Computed values

Experiment gives AgMgSb (I-4c2) a band gap of 0.16 eV (estimate from experiment). HSE06 predicts that γ-AgMgSb has a calculated band gap of 0.00 eV.
PBEsol gives orthorhombic GaH2K in Cmcm a calculated band gap of 1.19 eV.
HSE06 predicts that Cd3HgSTe3 in R3m (on the lattice of Pb3HgSTe3) (remark: doubtful: a control may not isolate what it is meant to, or may not be quite as described) has a calculated band gap of 0.00 eV.
r2SCAN predicts that orthorhombic K3Se3TaTe in Cmc21 has a calculated band gap of 2.06 eV.
r2SCAN gives orthorhombic Hf2O5Zn in Pca21 a calculated band gap of 2.73 eV.
HSE06 gives tetragonal F8K2NpTl in I-4m2 a calculated band gap of 1.88 eV.
In experiments on Ir3La (R-3m), the band gap is 0 eV (a metal, no gap). HSE06 predicts that rhombohedral Ir3La in R-3m has a calculated band gap of 0.00 eV.
HSE06 predicts that TbDyAg2S4 in Cmm2 (remark: 4f levels left out) has a calculated band gap of 2.22 eV.
In the lab, LiGaSe2 (Pna21) shows a band gap of 3.13 eV (295 K, optical transmittance). HSEsol predicts that LiGaSe2 in Pna21 has a calculated band gap of 3.22 eV.
HSE06 predicts that orthorhombic BeHfMgS4 in Pnma has a calculated band gap of 2.50 eV.
Experimentally, Ba3GeO (Pnma) has an optical gap of 0.58 eV (at an unstated temperature, by diffuse reflectance, on a polycrystal). evGW0@PBEsol gives Ba3GeO in Pnma (+2.4% shear strain between [001] and [100]) a calculated band gap of 0.42 eV.
HSE06 predicts that tetragonal Al2As4HgSn in I-42m has a calculated band gap of 0.96 eV.
HSE06 gives thortveitite-type In2O7Si2 (+0.8% uniaxial strain along [001]) a calculated band gap of 4.75 eV.
In experiments on Ba3Cu2O5S2Sc2 (I4/mmm), the band gap is 3.24 eV (powder, diffuse reflectance). HSE06 predicts that tetragonal Ba3Cu2O5S2Sc2 in I4/mmm has a calculated band gap of 2.97 eV.
r2SCAN+D3(BJ) gives trigonal HfS6Se4Sn4 in P3m1 a calculated band gap of 0.61 eV.
Experimentally, KNa2Sb (Fm-3m) has a band gap of 1.0 eV (cubic, AlCu2Mn type, p-type). B3PW91 gives cubic KNa2Sb in Fm-3m a calculated band gap of 1.94 eV.